{"formula": "Cu7O4(TeO4)2(SO4)2", "sg": "P-1", "xc": "r²SCAN", "volume [Å³/atom]": 12.5}
{"formula": "NaAlSiSe4", "sg": "I-4", "xc": "HSE06+BSE", "binding energy of the lowest direct exciton [eV]": 0.468, "energy of the lowest bright exciton [eV]": 3.640, "refractive index at 589 nm with excitons": 2.511}
{"formula": "NaTlIn2Br8", "sg": "R32", "xc": "r2SCAN+rVV10", "distance to the next valence band [eV]": 0.00}
{"formula": "NiAl(110) deposited on B-terminated aluminium diboride-structured MgB2(10−14)", "xc": "r2SCAN+rVV10", "work of separation [J/m²]": 2.19, "work of adhesion (at most twice the metal's surface energy) [J/m²]": 2.19, "contact angle [degrees]": 84, "spacing [Å]": 1.39}
{"formula": "ZrGaAl", "sg": "Pnma", "xc": "r²SCAN", "unscreened plasma energy of free electrons [eV]": 2.44, "least unscreened plasma energy over polarisations [eV]": 2.36, "lowest plasmon [eV]": 15.89, "sunlight absorbed by an opaque piece [%]": 45, "daylight through a 10 nm film [%]": 20, "width of hyperbolic range [eV]": 0.00}
{"formula": "TiNi2Cu", "sg": "I4/mmm", "case": "(112) surface, no spin", "xc": "r²SCAN", "work function [eV]": 4.67}
{"formula": "RbNaS", "sg": "P4/nmm", "case": "Na on Rb's site", "xc": "r2SCAN+rVV10 with HSE06 band edges", "zero phonon line (electron capture at charge +1) [eV]": 3.11, "relaxation energy (electron capture at charge +1) [eV]": 0.55, "mean phonon energy (electron capture at charge +1) [meV]": 23, "lower bound on the Huang Rhys factor (electron capture at charge +1)": 24.2, "classical barrier to nonradiative capture (electron capture at charge +1) [eV]": 2.96, "emission peak if radiative (electron capture at charge +1) [eV]": 2.56}
{"formula": "Ti4CoHg3", "sg": "P4/mmm", "xc": "PBEsol", "remark": "doubtful: it relaxed to a cell whose proportions differ from the given one's by over 8%", "density of states within about 0.2 eV of the Fermi level [states/eV per atom]": 1.374}
{"formula": "lutetium orthoaluminate (LuAlO3)", "sg": "Imma", "case": "neutral oxygen monovacancy (3-fold site), 40-atom supercell", "xc": "DSH", "remark": "doubtful", "computed widest gap near the Fermi level [eV]": 3.863}
{"formula": "CsNpPuO6", "sg": "C2/m", "xc": "r2SCAN+U", "volume [Å³/atom]": 19.1}
{"formula": "SrCu11", "sg": "I4_1/amd", "xc": "r²SCAN", "states at the Fermi level [per eV per atom]": 0.31}
{"formula": "LiAgTe", "sg": "F-43m", "xc": "r²SCAN", "energy above hull [meV/atom]": 45, "cohesive energy [eV/atom]": 2.84, "density [g/cm³]": 5.84, "formation energy with spin-orbit coupling [eV/atom]": -0.598}
{"formula": "YCo2Si2", "sg": "I4/mmm", "xc": "r²SCAN", "permittivity at 633 nm (ε1)": -2.7, "permittivity at 633 nm (ε2)": 14}
{"formula": "Sc6Bi5Te", "sg": "C2/m", "case": "(10-1) surface, ending in Sc6Bi5Te over Sc6Bi5Te", "xc": "r2SCAN+rVV10", "work function [eV]": 3.91}
{"formula": "sulvanite-type copper tantalum sulfide", "case": "hydrogen interstitial, at the allowed chemical potentials that minimize its formation energy", "xc": "r2SCAN with HSE06 band edges", "formation energy with Fermi level in mid gap [eV]": 2.19}
{"formula": "ScRuGa2", "sg": "Fm-3m", "xc": "r²SCAN", "mean Bader charge (Sc) [e]": 1.45, "mean Bader charge (Ru) [e]": -1.07, "mean Bader charge (Ga) [e]": -0.19}
{"formula": "WFe2Ir", "sg": "I-4m2", "xc": "r²SCAN", "colour CIELAB (L*)": 80, "colour CIELAB (a*)": 0.00, "colour CIELAB (b*)": 0.00, "colour CIELAB (C*)": 1}
{"formula": "Ba2Ti6O11N2", "sg": "Cm", "xc": "r²SCAN", "mean Bader basin volume (Ba) [Å³]": 23.8, "mean Bader basin volume (Ti) [Å³]": 7.2, "mean Bader basin volume (O) [Å³]": 13.7, "mean Bader basin volume (N) [Å³]": 14.5}
{"formula": "Sr2Cu4GaSi3", "sg": "P-4m2", "xc": "r²SCAN", "mean Bader charge (Sr) [e]": 1.35, "mean Bader charge (Cu) [e]": -0.39, "mean Bader charge (Ga) [e]": 0.01, "mean Bader charge (Si) [e]": -0.39}
{"formula": "Tl2CdF8", "sg": "C2/m", "xc": "r²SCAN", "nearest neighbours (Tl–F) [Å]": 2.09, "nearest neighbours (Cd–F) [Å]": 2.14}
{"formula": "TiV3B4", "sg": "Pmm2", "xc": "r²SCAN", "absorption of a small sphere in water (400 to 700 nm) [μm²/μm³]": 12, "absorption of a small sphere in water (700 to 1350 nm) [μm²/μm³]": 4.8}
{"formula": "NbW6Mo", "sg": "P4/mmm", "xc": "PBEsol + spin-orbit coupling", "highest phonon energy [meV]": 32}
{"formula": "manganese(II) borohydride (Mn(BH4)2)", "sg": "P-4n2", "xc": "r²SCAN", "distance to the next valence band of its spin [eV]": 0.14}
{"formula": "Nb4SiC2", "sg": "Cmcm", "xc": "r²SCAN", "volume [Å³/atom]": 13.6}
{"formula": "Cu2ZnGaTe4", "sg": "I-42m", "xc": "r2SCAN+rVV10", "remark": "metallic, and in good metals electrons carry most of the heat", "bulk over shear modulus": 2.92, "longitudinal sound speed [km/s]": 3.73, "transverse sound speed [km/s]": 1.81, "mean sound speed [km/s]": 2.03, "Debye temperature [K]": 203, "minimum lattice thermal conductivity [W/(m K)]": 0.46}
{"formula": "BaSrCaIn6O12", "sg": "P-6", "case": "(11-20) facet", "xc": "r²SCAN", "remark": "may be polar", "surface energy [J/m2]": 1.72}
{"formula": "BiSb7Te12", "sg": "C2/m", "xc": "r2SCAN + spin-orbit coupling", "remark": "The undoped crystal's own electrons and holes change the coefficient by 10 μV/K or more up to 10¹⁸ per cm³ at 300 K, up to 10¹⁹ at 600 K and up to 10²⁰ at 900 K, and the second set's often at heavier doping and lower temperature too. Those values hang on the gap, and on giving electrons and holes the same relaxation time. r2SCAN usually makes a gap too narrow. In the DFT code and without spin-orbit coupling, HSE06 gives these bands a gap of 0.48 eV", "undoped conductivity over relaxation time (300 K) [×10¹⁸ per Ω m s]": 0.23, "undoped conductivity over relaxation time (600 K) [×10¹⁸ per Ω m s]": 2.3, "undoped conductivity over relaxation time (900 K) [×10¹⁸ per Ω m s]": 6.0}
{"formula": "antifluorite dilithium selenide", "xc": "r²SCAN", "highest polar longitudinal frequency [cm-1]": 389}
{"formula": "Ga0.65In0.35TaO4", "sg": "P2/c", "case": "random alloy", "xc": "HSE06", "gaps to the conduction edge at other points (near k = (0.29, 0.49, 0.35)) [eV]": 5.42, "gaps to the conduction edge at other points (zone-boundary point k = (0, 0.5, 0)) [eV]": 5.59}
{"formula": "Cs2Hg2GeI4", "sg": "I4/mmm", "xc": "r2SCAN+rVV10", "mean Bader charge (Cs) [e]": 0.80, "mean Bader charge (Hg) [e]": 0.05, "mean Bader charge (Ge) [e]": 0.66, "mean Bader charge (I) [e]": -0.59}
{"formula": "SiS2", "sg": "Pna21", "case": "+1.5% biaxial strain in the (001) plane", "xc": "SCAN+rVV10", "volume [Å³/atom]": 22.0, "experiment": "unstrained SiS2 (I-42d): volume = 21.34 Å³/atom (diffraction)"}
{"formula": "MnPdPtO6", "sg": "P-31c", "xc": "r²SCAN", "electron effective mass [m_e]": 1.00}